Computed values

AgY2Si (space group Fm-3m) by r²SCAN → wavenumber of the lowest-lying optical phonon at the Brillouin zone centre (negative if imaginary) 94.17 cm⁻¹, orientation-averaged linear thermal expansion coefficient αL(300 K) 11.79 ppm/K, Grüneisen parameter at 300 K 1.553, heat capacity at 300 K under constant pressure 99.44 J/(mol K), entropy at 298.15 K 165.24 J/(mol K)
TaCo2Al5 (space group I4/mmm), (100) surface, 3.9 Å film by PBEsol+DMFT → electronic specific heat coefficient Cel/T 22.888 mJ/(mol K²)
CaCuGeO4·H2O (space group P21/c) by r²SCAN → heat capacity at constant volume (50 K) 21 J/(mol K), heat capacity at constant volume (100 K) 67 J/(mol K), heat capacity at constant volume (200 K) 127 J/(mol K), heat capacity at constant volume (298 K) 161 J/(mol K), heat capacity at constant volume (600 K) 206 J/(mol K), heat capacity at constant volume (1000 K) 225 J/(mol K)
Mn6Ni16Si7 (space group Fm-3m) by r²SCAN → heat capacity at constant volume (50 K) 107 J/(mol K), heat capacity at constant volume (100 K) 345 J/(mol K), heat capacity at constant volume (200 K) 571 J/(mol K), heat capacity at constant volume (298 K) 644 J/(mol K), heat capacity at constant volume (600 K) 702 J/(mol K), heat capacity at constant volume (1000 K) 716 J/(mol K)
AlCr3 (space group Fm-3m) by PBEsol+DMFT → electronic specific heat coefficient Cel/T 30.836 mJ/(mol K²)
Mn3B4 (space group Immm) by r²SCAN → convex hull distance ΔE_hull 20 meV atom⁻¹, cohesive energy per atom 5.31 eV per atom, DOS at the Fermi level 0.26 per eV per atom, γ_band 4.27 mJ/(mol K²), crystallographic density Dx 6.07 g cm⁻³; vs measured: density = 5.98 g/cm³ (orthorhombic, theoretical density from lattice)
orthorhombic chromium orthovanadate (CrVO4) by r2SCAN+U → heat capacity at constant volume (50 K) 8.4 J/(mol K), heat capacity at constant volume (100 K) 34.2 J/(mol K), heat capacity at constant volume (200 K) 79.8 J/(mol K), heat capacity at constant volume (298 K) 105.0 J/(mol K), heat capacity at constant volume (600 K) 134.4 J/(mol K), heat capacity at constant volume (1000 K) 143.4 J/(mol K)
Ta2RuTe4 (space group P-1) by r2SCAN+rVV10 → convex hull distance ΔE_hull 11 meV atom⁻¹, cohesive energy per atom 5.18 eV per atom, DOS at the Fermi level 0.42 per eV per atom, γ_band 6.93 mJ/(mol K²), crystallographic density Dx 8.80 g cm⁻³, formation enthalpy with spin-orbit coupling -0.410 eV per atom
Pd7Np (space group Fm-3m) by PBEsol, quasi-harmonic to first order, at constant pressure, with the electrons' part, if any → molar heat capacity Cp at 300 K using the PBEsol functional 208.0 J/(mol K)
Ca2Mg3Ir2 (space group C2/m) by r²SCAN → convex hull distance ΔE_hull 34 meV atom⁻¹, cohesive energy per atom 3.73 eV per atom, DOS at the Fermi level 0.40 per eV per atom, γ_band 6.58 mJ/(mol K²), crystallographic density Dx 5.92 g cm⁻³, formation enthalpy with spin-orbit coupling -0.348 eV per atom
Mg3Ti2Al18 (space group Fd-3m) by r²SCAN → convex hull distance ΔE_hull 0.0 meV atom⁻¹, cohesive energy per atom 3.61 eV per atom, DOS at the Fermi level 0.34 per eV per atom, γ_band 18.2 mJ/(mol K²), crystallographic density Dx 2.76 g cm⁻³
Pt6CrTa (space group P4/mmm) by r²SCAN → convex hull distance ΔE_hull 0.0 meV atom⁻¹, cohesive energy per atom 6.26 eV per atom, DOS at the Fermi level 0.62 per eV per atom, γ_band 11.60 mJ/(mol K²), crystallographic density Dx 19.03 g cm⁻³, formation enthalpy with spin-orbit coupling -0.554 eV per atom
Ga4Rh4La3 (space group C2/m) by r²SCAN → convex hull distance ΔE_hull 45 meV atom⁻¹, cohesive energy per atom 4.93 eV per atom, DOS at the Fermi level 0.65 per eV per atom, γ_band 16.8 mJ/(mol K²), crystallographic density Dx 8.00 g cm⁻³
Ru3RhPt2 (space group P3m1), (11-20) surface, 4.1 Å film by PBEsol+DMFT → electronic specific heat coefficient Cel/T 32.268 mJ/(mol K²)
europium iron arsenide (EuFe2As2) (space group I4/mmm) by r²SCAN → lattice vibrational entropy at 50 K 25.0 J/(mol K), lattice vibrational entropy at 100 K 69.0 J/(mol K), lattice vibrational entropy at 200 K 137.0 J/(mol K), lattice vibrational entropy at 298 K 183.0 J/(mol K), lattice vibrational entropy at 600 K 267.5 J/(mol K), lattice vibrational entropy at 1000 K 330.5 J/(mol K)
Cr14WV (space group Cmmm) by r²SCAN → convex hull distance ΔE_hull 44 meV atom⁻¹, cohesive energy per atom 3.81 eV per atom, DOS at the Fermi level 0.22 per eV per atom, γ_band 8.3 mJ/(mol K²), crystallographic density Dx 7.62 g cm⁻³, formation enthalpy with spin-orbit coupling 0.035 eV per atom
MnCuAu (space group I4mm) by r²SCAN → convex hull distance ΔE_hull 38 meV atom⁻¹, cohesive energy per atom 3.71 eV per atom, DOS at the Fermi level 0.27 per eV per atom, γ_band 1.89 mJ/(mol K²), crystallographic density Dx 11.91 g cm⁻³, formation enthalpy with spin-orbit coupling -0.206 eV per atom
clinoenstatite (MgSiO3) (space group P21/c) by r²SCAN → 300 K volume 10.52 Å^3/atom, theoretical density at a temperature of 300 K 3.17 g cm⁻³, bulk modulus K0 in the static approximation 113 GPa, volumetric elastic modulus at 0 K 105 GPa, volumetric elastic modulus at 300 K 101 GPa, constant-pressure heat capacity at 300 K 81.5 J/(mol K); vs measured: volume = 10.46 Å³/atom (diffraction), density = 3.2 g/cm³ (clinoenstatite), bulk modulus = 111.1 GPa (single crystal, single-crystal X-ray diffraction under pressure), heat capacity = 79.1 J/(mol K) (clinoenstatite, presumably 298 K)
anti-CdI2-type dititanium monoxide (Ti2O), under +6.75% shear between [0001] and [1-100] by PBEsol+DMFT → electronic specific heat coefficient Cel/T 3.111 mJ/(mol K²)
Ni2GdCeAs2 (space group P-3m1) by r²SCAN → convex hull distance ΔE_hull 26 meV atom⁻¹, cohesive energy per atom 4.98 eV per atom, DOS at the Fermi level 0.49 per eV per atom, γ_band 6.96 mJ/(mol K²), crystallographic density Dx 8.23 g cm⁻³
PdY4Se3 (space group Cmmm) by r²SCAN → convex hull distance ΔE_hull 31 meV atom⁻¹, cohesive energy per atom 5.25 eV per atom, DOS at the Fermi level 0.48 per eV per atom, γ_band 9.12 mJ/(mol K²), crystallographic density Dx 5.98 g cm⁻³
RuRh2 (space group Immm) by r²SCAN → wavenumber of the lowest-lying optical phonon at the Brillouin zone centre (negative if imaginary) 154.8 cm⁻¹, orientation-averaged linear thermal expansion coefficient αL(300 K) 7.661 ppm/K, Grüneisen parameter at 300 K 2.380, heat capacity at 300 K under constant pressure 73.47 J/(mol K), entropy at 298.15 K 92.16 J/(mol K)
Sn2NbTe3SSe2 (space group Cm) by PBEsol+DMFT → electronic specific heat coefficient Cel/T 6.606 mJ/(mol K²)
Am6NpO12 (space group R-3) by r²SCAN → lattice vibrational entropy at 50 K 49 J/(mol K), lattice vibrational entropy at 100 K 148 J/(mol K), lattice vibrational entropy at 200 K 340 J/(mol K), lattice vibrational entropy at 298 K 492 J/(mol K), lattice vibrational entropy at 600 K 796 J/(mol K), lattice vibrational entropy at 1000 K 1032 J/(mol K)
NiCoTaTi (space group F-43m) by r2SCAN, quasi-harmonic to first order, at constant pressure, with the electrons' part, if any → CP (r²SCAN, T = 300 K) 97.2 J/(mol K)
Ti2MnNiPd2Al2 (space group P-4m2) by r²SCAN → convex hull distance ΔE_hull 48 meV atom⁻¹, cohesive energy per atom 4.66 eV per atom, DOS at the Fermi level 0.46 per eV per atom, γ_band 8.72 mJ/(mol K²), crystallographic density Dx 7.22 g cm⁻³
AlPdBaSi2 (space group I-4m2) by r²SCAN → convex hull distance ΔE_hull 99 meV atom⁻¹, cohesive energy per atom 4.36 eV per atom, DOS at the Fermi level 0.27 per eV per atom, γ_band 3.25 mJ/(mol K²), crystallographic density Dx 5.39 g cm⁻³
amorphous Ge46Sb19As5Te30 by r2SCAN+rVV10 (remark: a learned potential made the glass) → lattice vibrational entropy at 300 K 5.17 k_B per atom, E_ZPE 23.4 meV atom⁻¹
Li4BH10N3 (space group I213) by r²SCAN → lattice vibrational entropy at 50 K 9 J/(mol K), lattice vibrational entropy at 100 K 41 J/(mol K), lattice vibrational entropy at 200 K 128 J/(mol K), lattice vibrational entropy at 298 K 209 J/(mol K), lattice vibrational entropy at 600 K 400 J/(mol K), lattice vibrational entropy at 1000 K 572 J/(mol K)
Cr2Pd2C, (10-11) film, about 7 Å thick (on the ordered crystal's own axes), with Ti for the outermost Cr by PBEsol+DMFT → electronic specific heat coefficient Cel/T 10.835 mJ/(mol K²)
TlPd3H (space group Pm-3m) by r²SCAN → heat capacity at constant volume (50 K) 47.5 J/(mol K), heat capacity at constant volume (100 K) 82.0 J/(mol K), heat capacity at constant volume (200 K) 106.5 J/(mol K), heat capacity at constant volume (298 K) 115.0 J/(mol K), heat capacity at constant volume (600 K) 122.0 J/(mol K), heat capacity at constant volume (1000 K) 123.5 J/(mol K)
Hf7Sr2O16 (space group R-3) by r²SCAN → heat capacity at constant volume (50 K) 78 J/(mol K), heat capacity at constant volume (100 K) 208 J/(mol K), heat capacity at constant volume (200 K) 388 J/(mol K), heat capacity at constant volume (298 K) 482 J/(mol K), heat capacity at constant volume (600 K) 580 J/(mol K), heat capacity at constant volume (1000 K) 608 J/(mol K)